{"compound": "Y2Co3Ge4", "space_group": "Cmce", "method": "r2SCAN", "calculated band gap [eV]": 0.00}
{"compound": "Cd4S3Te", "space_group": "Cm", "method": "HSEsol+SOC", "calculated band gap [eV]": 1.13}
{"compound": "AcON", "space_group": "C2/m", "method": "HSE06", "calculated band gap [eV]": 1.96}
{"compound": "Hg2CaCs2Se4", "space_group": "C2/m", "method": "HSE06", "calculated band gap [eV]": 1.95}
{"compound": "Zn6AuPt2", "space_group": "Immm", "method": "r2SCAN", "calculated band gap [eV]": 0.00}
{"compound": "SrMg2S3", "space_group": "P-3m1", "method": "DD-RSH-CAM", "calculated band gap [eV]": 3.96}
{"compound": "BaMnCO3F2", "space_group": "P63/m", "method": "HSE06", "calculated band gap [eV]": 5.70}
{"compound": "NbBr5", "space_group": "P-1", "method": "HSE06", "calculated band gap [eV]": 2.41, "observed": "NbBr5 (phase not stated): band gap 2.0 eV"}
{"compound": "RbSc5Se8", "space_group": "C2/m", "method": "r2SCAN+rVV10", "calculated band gap [eV]": 1.35}
{"compound": "SrCa3Cu2", "space_group": "P4mm", "method": "HSE06", "calculated band gap [eV]": 0.00}
{"compound": "H6Cd2SeSBr6", "space_group": "P1", "method": "rev-vdW-DF2", "calculated band gap [eV]": 2.35}
{"compound": "Mo3InO6", "space_group": "P1", "method": "r2SCAN", "calculated band gap [eV]": 0.34}
{"compound": "AuLiF2", "space_group": "R-3m", "method": "r2SCAN+D3(BJ)", "calculated band gap [eV]": 1.40}
{"compound": "NiCaGe(100) slab", "space_group": "P4/nmm", "system": "8.3 Å slab", "method": "HSE06", "calculated band gap [eV]": 0.00}
{"compound": "L12-ordered CuAu3", "system": "(110)-plane biaxial strain: +2%, cell clamped out of plane", "method": "r2SCAN", "calculated band gap [eV]": 0.00, "observed": "unstrained CuAu3 (ordered L1_2, Pm-3m): band gap 0 eV (metallic, no gap)"}
{"compound": "NiTi2P", "space_group": "P21/m", "method": "r2SCAN", "calculated band gap [eV]": 0.00}
{"compound": "C4H7BrINO2", "space_group": "Cc", "method": "HSE06", "calculated band gap [eV]": 3.72}
{"compound": "GaInLi2SSe3", "space_group": "P1", "method": "PBEsol", "calculated band gap [eV]": 1.95}
{"compound": "Ti2SSeTe2", "space_group": "R3m", "method": "LDA", "calculated band gap [eV]": 0.00}
{"compound": "HgCdBeS3", "space_group": "P3m1", "method": "mTASK", "calculated band gap [eV]": 2.13}
{"compound": "Zr2RuGe", "space_group": "P21/m", "system": "on the lattice of Zr2CoGe", "method": "PBEsol", "calculated band gap [eV]": 0.00}
{"compound": "InNi2O4", "space_group": "R-3m", "method": "HSE06", "calculated band gap [eV]": 0.00}
{"compound": "MoFe5", "space_group": "F-43m", "method": "r2SCAN", "calculated band gap [eV]": 0.00}
{"compound": "ThC2N4", "space_group": "R-3", "method": "r2SCAN", "calculated band gap [eV]": 3.69}
{"compound": "CuBa4NaC2O10", "space_group": "I-42m", "system": "under 12 GPa", "method": "HSE06", "calculated band gap [eV]": 3.16}
{"compound": "InTlCl4", "space_group": "I41/amd", "method": "HSE06", "calculated band gap [eV]": 4.51}
{"compound": "GaPd5Sb", "space_group": "P4/mmm", "method": "r2SCAN", "calculated band gap [eV]": 0.00}
{"compound": "TiNbAl4", "space_group": "Amm2", "method": "HSE06", "calculated band gap [eV]": 0.00}
{"compound": "BaS3", "space_group": "C2/m", "method": "mBEEF", "calculated band gap [eV]": 0.00, "observed": "BaS3 (P-421m): band gap 2.51 eV (nanostructure, diffuse reflectance)"}
{"compound": "B0.5Ga1.5Se3", "space_group": "Cc", "system": "random alloy", "method": "HSE06", "calculated band gap [eV]": 2.16}
{"compound": "Li2PtO6H6", "space_group": "P21/c", "method": "HSE06", "calculated band gap [eV]": 4.56}
{"compound": "SrCO3", "space_group": "R3m", "system": "-2.25% biaxial strain in the (11-20) plane, other dimensions held", "method": "r2SCAN", "calculated band gap [eV]": 5.10}